{"formula": "TlSr2SbO6", "sg": "P2_1/c, no. 14", "xc": "HSE", "calculated energy band gap [eV]": 2.4}
{"formula": "SnSe", "sg": "P63/mmc", "xc": "HSE", "calculated energy band gap [eV]": 0.0, "experiment": "SnSe (orthorhombic distorted rocksalt): band gap 0.9 eV"}
{"formula": "NaAu3ZrTe4", "sg": "P-42m, no. 111", "case": "biaxially strained by -3.6% in the (100) plane, cell otherwise fixed", "xc": "HSE", "calculated energy band gap [eV]": 1.4}
{"formula": "Mg3Pt2Ga3", "sg": "Cmcm, no. 63", "xc": "r²SCAN", "calculated energy band gap [eV]": 0.0}
{"formula": "RbKAgH3", "sg": "P2_1/m, no. 11", "xc": "HSE", "calculated energy band gap [eV]": 3.2}
{"formula": "Gd3CuO6", "sg": "P-1", "xc": "r²SCANh", "calculated energy band gap [eV]": 1.9}
{"formula": "forsterite (dimagnesium silicate)", "case": "single point on the r2SCAN geometry", "xc": "TASK", "calculated energy band gap [eV]": 7.4, "experiment": "band gap 8.7 eV (forsterite, 300 K, normal-incidence specular reflectance)"}
{"formula": "GaAtBr", "sg": "P1, no. 1", "xc": "HSE", "calculated energy band gap [eV]": 2.4}
{"formula": "YPt2Ga3", "sg": "C2/m, no. 12", "xc": "r²SCAN", "calculated energy band gap [eV]": 0.0}
{"formula": "antimonyl bromide (SbOBr)", "sg": "P4/nmm, no. 129", "xc": "vdW-DF-cx", "remark": "doubtful: it relaxed to a cell whose proportions differ from the given one's by over 8%", "calculated energy band gap [eV]": 1.3}
{"formula": "Ba4Pt", "sg": "Cmmm", "xc": "r²SCAN+rVV10", "calculated energy band gap [eV]": 0.0}
{"formula": "Li2Mn3O7", "sg": "P-1, no. 2", "xc": "HSE", "calculated energy band gap [eV]": 3.4}
{"formula": "Tb2B2C3", "sg": "Cmmm", "xc": "HSE", "remark": "4f levels left out", "calculated energy band gap [eV]": 0.0}
{"formula": "zincblende cadmium(II) telluride", "sg": "F-43m, no. 216", "xc": "HSE06+D3", "calculated energy band gap [eV]": 1.7, "experiment": "band gap 1.4 eV (p-type electrode)"}
{"formula": "HfV2O5", "sg": "C2/c, no. 15", "xc": "r²SCAN+U", "calculated energy band gap [eV]": 1.0}
{"formula": "Heusler ScPd2Sn", "sg": "Fm-3m, no. 225", "case": "uniaxial [001] strain of +3%", "xc": "LDA", "calculated energy band gap [eV]": 0.0, "experiment": "unstrained ScPd2Sn (Fm-3m): band gap 0 eV (a metal, no gap)"}
{"formula": "Mg7Zn8AlOF31", "sg": "Cm, no. 8", "xc": "HSE", "calculated energy band gap [eV]": 5.0}
{"formula": "Ti2VC2", "sg": "C2/m, no. 12", "case": "(001) slab, 5.5 Å thick", "xc": "HSE", "calculated energy band gap [eV]": 0.0}
{"formula": "WFe2Al", "sg": "P4/mmm", "case": "(110) surface, 4.0 Å film", "xc": "HSE", "calculated energy band gap [eV]": 0.0}
{"formula": "Ba6SeS3Br2", "sg": "C2/m", "xc": "HSE", "calculated energy band gap [eV]": 0.0}
{"formula": "MnTcO4Cl", "sg": "C2/m, no. 12", "xc": "r²SCAN+U", "calculated energy band gap [eV]": 1.6}
{"formula": "Fe2Al2Si3", "sg": "P1", "xc": "r²SCAN", "calculated energy band gap [eV]": 0.1}
{"formula": "cubic strontium nickel tungstate", "xc": "r²SCAN+U", "calculated energy band gap [eV]": 3.6, "experiment": "Sr2NiWO6 (I4/m): band gap 3.3 eV (powder, UV-vis diffuse reflectance)"}
{"formula": "CsAg2TiCl8", "sg": "P-1, no. 2", "xc": "HSE", "calculated energy band gap [eV]": 0.6}